{"formula": "SrSn2O3", "sg": "Pcca", "xc": "r²SCAN+rVV10", "volume [Å³ per atom]": 22}
{"formula": "BaAg2SiS4", "sg": "I-42m", "xc": "MS1", "volume [Å³ per atom]": 23}
{"formula": "Ca3Pt2Ge3", "sg": "Cmcm", "xc": "r2SCAN", "volume [Å³ per atom]": 21}
{"formula": "Pr2Ga", "sg": "Pnma", "xc": "r²SCAN+rVV10", "volume [Å³ per atom]": 28, "measured": "volume 28.10 Å³/atom (diffraction)"}
{"formula": "H4MnAs3NS6", "sg": "R3", "xc": "HSE06", "volume [Å³ per atom]": 19, "measured": "volume 17.63 Å³/atom (93 K, diffraction)"}
{"formula": "half-Heusler HfRhBi", "xc": "r²SCAN+rVV10", "volume [Å³ per atom]": 21}
{"formula": "Tl4PdI6", "sg": "P4/mnc", "xc": "r²SCAN+rVV10", "volume [Å³ per atom]": 36}
{"formula": "AlIn2AuO6", "sg": "P-1", "xc": "MACE-MPA-0 (machine-learned potential)", "volume [Å³ per atom]": 12}
{"formula": "Pt4SnSb3", "sg": "Pmm2", "xc": "r2SCAN", "volume [Å³ per atom]": 21}
{"formula": "C15H15N3O5S", "sg": "P-1", "xc": "r²SCAN+rVV10", "volume [Å³ per atom]": 9}
{"formula": "Cs4RbAuO2Se", "sg": "P4/mmm", "xc": "AM05", "volume [Å³ per atom]": 36}
{"formula": "Ti5Al", "sg": "Cmmm", "xc": "HSE06", "volume [Å³ per atom]": 17}
{"formula": "CaCuAsF", "sg": "P4/nmm", "case": "-1% uniaxial strain along [100]", "xc": "PET-OMat-S (machine-learned potential)", "volume [Å³ per atom]": 17}
{"formula": "ordered Ti0.5Zr1.5Ga", "sg": "Fmm2", "xc": "r2SCAN", "volume [Å³ per atom]": 19}
{"formula": "Y4PdIn3", "sg": "P4/mmm", "xc": "r2SCAN", "volume [Å³ per atom]": 25}
{"formula": "Li3Zn(CO3)(PO4)", "sg": "P21", "xc": "r2SCAN", "volume [Å³ per atom]": 10}